* tetragonal SbO2F [P4/mmm]: rSCAN calculated bandgap 0.00 eV
* body-centered tetragonal In, at 2 gigapascals: WC calculated bandgap 0.00 eV [observed: In (I4/mmm) at ambient pressure: band gap 0 eV (a metal, no gap)]